First-principles data

| crystal | symmetry | system | observed | functional | result |
|---|---|---|---|---|---|
| C14H6Br2S4 | P21/c | - | - | r2SCAN+rVV10 | energy above hull (E_hull) 237 meV/atom; E_coh 5.14 eV per atom; density 2.20 g/cm³ |
| Cr0.5V0.5B | Cmcm | random solid solution | - | DFT-r2SCAN | cell volume per atom 8.6 A^3/atom |
| copper(II) niobate | C2/m | - | - | DFT-HSE06 | calculated min. direct gap 3.83 eV |
| Li3CuO2F2 | Cmmm | - | - | DFT-r2SCAN | c-axis electron effective mass 1.8 m0; effective mass of electrons along the crystallographic a axis 2.2 m0 |
| lithium neodymium yttrium selenide Li3Nd2YSe6 | C2/m | - | - | DFT-r2SCAN | electron effective mass m_e* along the b direction 0.43 m0; effective mass of electrons along the crystallographic a axis 0.43 m0; electron effective mass perpendicular to the ab plane 0.52 m0 |
| bismuth indium telluride BiInTe | Pnma | CB electrons | - | HSE06 with spin–orbit coupling | S (600 K, doping 1e+18 cm⁻³) -299 μV K⁻¹; S (600 K, doping 1e+19 cm⁻³) -294 μV K⁻¹; S (600 K, doping 1e+20 cm⁻³) -147 μV K⁻¹; S (600 K, doping 1e+21 cm⁻³) -55 μV K⁻¹ |
| Cd2OS | Cmc21 | - | - | DFT-r2SCAN | unit-cell edge length a 3.659 angstrom; lattice parameter b 13.64 angstrom; cell length c 6.089 angstrom |
| Hf6Zr3N | Cmc21 | - | - | DFT-r2SCAN | mean Hf Bader volume 23.0 Å3; mean Zr Bader volume 19.5 Å3; mean N Bader volume 11.5 Å3 |
| copper silver sulfide | Pnma | - | AgCuS (room-temperature orthorhombic (beta), Cmc21): band gap = 0.9 eV (optical diffuse reflectance); AgCuS (stromeyerite, Cmcm): density = 6.33 g/cm³ (calculated from X-ray cell) | HSE06+D3 | calculated min. direct gap 1.48 eV; calculated SOC-corrected band gap 1.45 eV; density 6.78 g/cm³; formation energy with respect to competing phases 3 meV/atom |
| Ga2Al5P4Bi3 | R3m | - | - | DFT-r2SCAN | electronic DOS in a window of about ±0.4 eV centered on the Fermi energy 0.082 states/eV per atom; Hill shear modulus 35.13 GPa; Young's modulus (Voigt–Reuss–Hill average) 88.81 GPa; elastic stiffness coefficient c11 114.0 GPa; elastic stiffness coefficient c12 40.07 GPa; elastic stiffness coefficient c13 30.79 GPa |
| indium aluminum phosphide In5Al3P8 | Cm | - | - | DFT-HSE06 | lowest Γ-point phonon frequency excluding acoustic modes (imaginary reported as negative) 51.50 cm-1 |
| strontium gold phosphide Sr3Au4P2 | C2/m | - | - | DFT-r2SCAN | plasma frequency ω_p 3.72 eV; rms Fermi velocity ⟨v_F²⟩^(1/2) 8.73 ×10⁵ m/s; product of resistivity and mean free path 31.7 ×10⁻¹⁶ Ω m²; smallest principal plasma frequency 0.68 eV; maximum Drude plasma frequency 4.97 eV; resistivity–mean free path product along the best axis 18.4 ×10⁻¹⁶ Ω m² |
| Cs2VOF4·H2O | C2/c | - | - | r2SCAN+U | hole mass along the a-axis 36 m0 |
| FrPbF3 | R3c | In substituting for Pb, 1 in 6 | - | DFT-HSE06 | substitution energy 0.96 eV |
| Zr2CoCu intermetallic | P21/m | - | - | DFT-r2SCAN | size of the Cu NMR quadrupolar coupling C_Q 19.5 MHz; frequency of the uppermost Cu NQR line 9.85 MHz |
| Sr3SnAs4 | Pnma | O on As's site, site 4c at 0.18 0.25 0.79 | - | r2SCAN+rVV10 with HSE06 band edges | trap level E_t − E_v (+/-) 0.63 eV; trap depth E_c − E_t (+/-) 0.52 eV |